Crystal; Symmetry; System; Method; Remark; Result; lab value
Cr1 Ge1; #38; -; DFT (r2SCAN); metallic, and in good metals electrons carry most of the heat; "bulk-to-shear modulus ratio 1.15; P-wave velocity VP 5.28 km s⁻¹; transverse wave speed cT 3.35 km s⁻¹; average acoustic velocity 3.68 km s⁻¹; TD 434 K; minimum lattice thermal conductivity 1.0 W/m-K"; Cr1 Ge1 (P213): Debye temperature = 480 K (single crystal, calorimetric, T^3 term of the specific heat below 10 K)
L21 ScCo2Sn; -; -; DFT (r2SCAN); -; "F_vib(50 K) 35 meV/atom; F_vib(100 K) 32 meV/atom; F_vib(200 K) 17 meV/atom; F_vib(298 K) -9 meV/atom; F_vib(600 K) -130 meV/atom; F_vib(1000 K) -351 meV/atom"; -
Ba2 Cu1 Rh1; #194; -; r2SCAN with the coupling to phonons; -; Sommerfeld constant from r2SCAN with any spin-orbit coupling correction included 3.28 mJ/(mol K²); -
Ba3 Na1 Nb1 O6; #167; -; DFT (r2SCAN); -; "average Bader volume of Na 8.6 Å3; average Bader volume of Ba 24.1 Å3; average Bader volume of Nb 8.9 Å3; average Bader volume of O 15.4 Å3"; -
Ge1 Rh1 Y1; #189; -; DFT (r2SCAN); -; "bare intraband plasma frequency ħω_p 4.07 eV; lowest bare plasma energy over all polarisations 1.31 eV; energy of the lowest plasmon mode 15.54 eV; absorptance averaged over the solar spectrum in the opaque limit 46 %; daylight transmission at 10 nm thickness 33 %; width of the photon-energy range with hyperbolic dispersion 0.55 eV"; -
Ge4 Hf1 Zr4; #92; -; DFT (r2SCAN); -; g(EF) 0.60 per eV per atom; -
GaAl2P3; Cc; Si on Al's site, site 4a at 0.5 0.08 0.5; DD-RSH-CAM; -; "transition level ε(+1/0) measured from the VBM 2.39 eV; transition level ε(+1/0) measured down from the CBM 0.05 eV"; -
Mg3 Se1 Te2; #36; -; r2SCAN+rVV10; -; "shear modulus of elasticity 14 GPa; Young's modulus 38 GPa"; -
Ag2 Mg1 Se4 Sn1; #121; -; r2SCAN+rVV10 and r2SCAN; -; "largest longitudinal component of the piezoelectric stress tensor in any direction 0.27 C m⁻²; maximum d33 over all directions 8.3 pC/N; largest shear component of the piezoelectric strain tensor 15.8 pC/N; magnitude of dh 0.0 pC/N; largest longitudinal open-circuit electric field per unit uniaxial stress 90.8 mV m/N; largest electromechanical coupling k_t² 1.1 %"; -
As1 In6 N3 P2; #25; -; MS-PBEl; -; ΔEf 0.4 eV per atom; -
Ba1 F4 Pd1; #140; -; DFT (r2SCAN); without LO-TO splitting; top zone-centre optical mode 505 1/cm; -
Ca1 Fe1 Ge2 Rh1; #119; -; DFT (r2SCAN); -; g(EF) 0.37 per eV per atom; -